Computed values

Compound & Space group & Case & measured & Functional & Volume [Å³ per atom] \\
\hline
hexagonal TaVB₄ & P6/mmm & periodic 1/1 multilayer & - & BEEF-vdW & 9 \\
triclinic BaAu₂SnTe₃Se & P1 & - & - & HISS & 35 \\
Sm2Rh3Ge & R-3m & - & - & DFT (r2SCAN) & 18 \\
high-pressure delta-vanadium pentoxide & - & - & V2O5 (Pmmn): volume = 12.80 Å³/atom (292 K, diffraction) & r2SCAN+rVV10 & 10 \\
hexagonal KZnP & P6₃/mmc & - & volume = 24.48 Å³/atom (diffraction) & DFT (PBEsol) & 23 \\
cubic Cu₆ZnO₈ & Fm3̄m & -0.5% uniaxial deformation along [111] & - & DFT (PBEsol) & 12 \\
rhombohedral YCo₃Si₇ & R3̄c & - & - & DFT (r2SCAN) & 13 \\
C11H12AgBrN2 & P-1 & - & - & r2SCAN+rVV10 & 10 \\
Ta6CN2 & P-31m & - & - & r2SCAN+SOC & 13 \\
YSc2Al9H8 & Cm & no spin & - & DFT (r2SCAN) & 13 \\
B27 YCu & - & - & - & DFT (r2SCAN) & 21 \\
orthorhombic Li₅AlH₈ & Cmmm & - & - & DFT (r2SCAN) & 9 \\